Simulation summary

Compound, Space group, System, Theory, Remark, Result, measured
LuAu2, No. 139, -, PBE, -, density of states within about 0.2 eV of the Fermi level 0.328 states/eV per atom; mean Fermi velocity 7.249 10⁵ m/s, -
LiScCu2Sb2, No. 160, -, HSE06, -, calculated band gap 0.00 eV, -
TlBH4, No. 129, -, r2SCAN, -, volume 11.9 Å³/atom, -
orthorhombic SiS2, -, +3.6% uniaxial strain along [100], MACE-MPA-0+D3(BJ) (machine-learned potential), -, volume 24.5 Å³/atom, unstrained SiS2 (Ibam): volume = 24.65 Å³/atom (diffraction)
ordered Hf0.5Ti0.5O2, No. 7, -, PBE, doubtful, mean electron mass 2.87 m_e, -
Bi4CuCoO8, No. 85, -, r2SCAN+U, -, density 8.40 g/cm³; energy above competing phases 14 meV/atom, -
Th2SbTe, No. 225, -, "r2SCAN+rVV10, from the optical spectrum", -, plasma energy of the free electrons 4.20 eV, -
CeNF, No. 166, -, r2SCAN+rVV10, -, energy of formation -2.87 eV/atom, -
LiBaRhF6, No. 149, -, r2SCAN, -, "largest coupling of a longitudinal thickness vibration 0.0 %; largest longitudinal piezoelectric strain coefficient 2.7 pC/N; largest longitudinal piezoelectric stress coefficient 0.01 C/m²; largest transverse coefficient e31,f of a clamped film 0.14 C/m²; largest longitudinal piezoelectric voltage coefficient 39.4 mV m/N; largest harvesting figure e31,f²/ε 0.3 GPa", -
chalcopyrite AgInSe2(110) surface, No. 122, 10.9 Å film, PBEsol, -, calculated smallest direct gap 1.058 eV, "bulk AgInSe2 (chalcopyrite, I-42d): band gap = 1.24 eV (300 K)"
CoNiP, No. 62, -, r2SCAN, -, density 7.79 g/cm³; energy above competing phases 70 meV/atom; cohesive energy 4.69 eV/atom; states at Fermi level 0.31 per eV per atom, -
"magnesium-doped GaAs with a dopant concentration of 10^17.6 cm⁻³, annealed at 550 °C after growth at 580 °C, an anion share of 0.5 and a hydrogen partial pressure of 10^−1 bar", -, -, VASP (PBEsol with hybrid band edges), -, log10 of the holes per cm³ 17.55; acceptor level 0.0203 eV; log10 of the compensating charge per cm³ 13.65; supersaturation -0.0712 eV, -
HfSSe, No. 12, "2D slab, 1 layer", PBE+D3(BJ), -, cleavage energy 0.40 J/m2, -
Tl2ZnGeTe4, No. 121, -, r2SCAN+rVV10, -, "lowest optical vibration at Γ 25 cm⁻¹; highest vibration at Γ, with the longitudinal shift 233 cm⁻¹", -
ZnAl2Se4, No. 227, -, r2SCAN, -, volume 21.2 Å³/atom, ZnAl2Se4 (I-4): volume = 23.58 Å³/atom (diffraction)
Cs3Sr2Br2Cl5, I4/mmm, -, r2SCAN0, -, calculated band gap 6.84 eV, -
face-centered cubic Pt, -, at 5 GPa, PBEsol, -, density of states within about 0.2 eV of the Fermi level 1.743 states/eV per atom; mean Fermi velocity 4.410 10⁵ m/s; shear modulus (Hill average) 74.41 GPa; Young's modulus (Hill average) 207.0 GPa; elastic constant C11 392.0 GPa; elastic constant C12 279.1 GPa, "Pt (Fm-3m) at ambient pressure: shear modulus = 62.2 GPa, Young's modulus = 165 GPa (298 K); Pt (cubic, Fm-3m) at ambient pressure: C11 = 346.7 GPa (single crystal); Pt (fcc, Fm-3m) at ambient pressure: C12 = 251 GPa"
Hf3Ta3BC5, No. 8, +0.8% biaxial strain in the (001) plane, PBEsol, -, lattice constant a 14.10 Å; lattice constant b 3.230 Å; lattice constant c 6.409 Å; density 13.45 g/cm³; mean distance to the nearest neighbour 2.250 Å; shortest distance from C to its first shell of neighbours 2.232 Å, -
CsAl3F10, No. 71, -, r2SCAN+rVV10, -, energy of formation -3.80 eV/atom, -
HfO(SO4), No. 63, -, r2SCAN+D4, -, net moment 0.00 μB/atom, -
rock-salt SrS, Fm-3m, -, PBEsol, -, bulk modulus 53 GPa, bulk modulus = 58 GPa
ZrS2Br2, C2/m, -, r2SCAN+rVV10, -, energy of formation -1.38 eV/atom, -
LiAuS, No. 70, -, r2SCAN, -, quadrupole resonance frequency of ⁷Li 0.043 MHz; quadrupole coupling of ⁷Li 0.075 MHz, -
CrF3, R-3c, -, r2SCAN+U+rVV10, -, largest atomic moment 2.39 μB; magnetisation 0.00 T; lead of parallel spins over the best other order -4 meV per magnetic atom, "ordered moment = 3 μB (rhombohedral VF3 type, for Cr, neutron diffraction)"
B2 CoAl, Pm-3m, -, r2SCAN, -, elastic constant C44 163.3 GPa; Poisson's ratio (Hill average) 0.225; longitudinal speed of sound in a polycrystal 7.702 km/s; transverse speed of sound in a polycrystal 4.588 km/s; elastic Debye temperature 674.7 K, "Debye temperature = 630 K (calorimetric, adiabatic low-temperature calorimetry)"
ordered CsSr0.5Ca0.5Bi, No. 26, -, r2SCAN+rVV10, -, density 5.22 g/cm³; energy above competing phases 32 meV/atom; cohesive energy 2.69 eV/atom, -
ordered Mg0.5Zn0.5, No. 51, -, r2SCAN, -, calculated band gap 0.00 eV, "band gap = 0 eV (oP4 (AuCd type), a metal, no gap)"
CrVTeBr3, No. 6, -, HSE06, -, band gap by HSE06 1.48 eV, -
Ca2TiGeO6, No. 14, -, r2SCAN, -, energy of formation -2.96 eV/atom, -
TiTa2, I4/mmm, -, r2SCAN, -, density 12.79 g/cm³; states at Fermi level 1.93 per eV per atom, -
3R-CaSi2, -, "neutral calcium vacancy, under -1.2% of biaxial strain in the (0001) plane, 48-atom cell", r2SCAN, -, density of states within about 0.4 eV of the Fermi level 0.122 states/eV per atom, -
Al3N2As, No. 156, -, PBE, -, density of states within about 0.2 eV of the Fermi level 0.183 states/eV per atom, -